crystal & symmetry & system & functional & result & expt. \\
\hline
AuSc$_{3}$O$_{6}$ & P$\bar{1}$, no. 2 & - & DFT (r2SCAN) & density 6.20 g/cm3; decomposition energy (negative if stable) 20 meV/atom; cohesion energy 6.17 eV/atom & - \\
kesterite-type Ag$_{2}$ZnGeSe$_{4}$ & - & Sb-on-Ge substitution (Sb$_{\mathrm{Ge}}$) & hybrid DFT (HSE06) & trap level E$_{t}$ − E$_{v}$ (0/+1) 0.99 eV; trap depth E$_{c}$ − E$_{t}$ (0/+1) 0.26 eV & - \\
Mg$_{2}$AsH & P2$_{1}$/m, no. 11 & - & DFT (r2SCAN) & energy above the convex hull 68 meV/atom; cohesion energy 2.68 eV/atom; density 2.45 g/cm3 & - \\
barium silicide (BaSi$_{2}$) & Pbcm, no. 57 & temperature: 300 & Boltzmann equation in PET-MAD, on a structure that the potential relaxed and DFT didn't & off-diagonal share of the lattice thermal conductivity at 300 K in an MLIP-based BTE calculation 8.32 %; 4ph share of the total scattering rate of heat-carrying phonons at 300 K (phonon BTE with an ML potential) 7.2 %; thermal-conductivity-weighted median phonon mean free path at 300 K from the BTE with a machine-learning interatomic potential 38.2 nm; lattice contribution to the a-axis thermal conductivity at 300 K (MLFF + BTE) 0.82 W/mK; κ$_{ph}$,b (300 K, MLIP + BTE) 1.31 W/mK; κ$_{L}$ along c at 300 K (MLIP-BTE) 1.08 W/mK & BaSi2 (Pnma): thermal conductivity = 1.38 W/(m K) (polycrystal, 295 K) \\
AgInTeS & Cc, no. 9 & calculated at 300 K & r2SCAN+rVV10 & phonon thermal conductivity (κ$_{ph}$) 0.89 W/mK; isotopically pure κ$_{ph}$ 0.90 W/mK; lattice thermal conductivity of a polycrystal with 100 nm grains 0.63 W/mK; lattice contribution to the thermal diffusivity 0.64 mm²/s; constant-volume heat capacity 1.39 MJ/(m³ K); anharmonic phonon line width in % of frequency (heat-capacity-weighted average) 5.1 & - \\
CaHfPt & P4/nmm & - & DFT (r2SCAN) & ε$_{1}$ at 633 nm 4.1; imaginary relative permittivity (2nk) at 633 nm 19 & - \\
Ag$_{2}$Te$_{4}$O$_{11}$ & P$\bar{1}$, no. 2 & - & DFT (r2SCAN) & stiffness coefficient c$_{11}$ 226 GPa; stiffness coefficient c$_{12}$ 76.7 GPa; stiffness coefficient c$_{13}$ 34.8 GPa; stiffness coefficient c$_{22}$ 205 GPa; stiffness coefficient c$_{23}$ 31.5 GPa; stiffness coefficient c$_{33}$ 146 GPa & - \\
MgCd$_{4}$Se$_{2}$Te$_{3}$ & I$\bar{4}$m2, no. 119 & - & SevenNet-0 (machine-learned potential) & G$_{Hill}$ 10.82 GPa; VRH-averaged elastic modulus E 29.54 GPa; C$_{11}$ 49.29 GPa; C$_{12}$ 24.25 GPa; C$_{13}$ 33.68 GPa; C$_{33}$ 50.10 GPa & - \\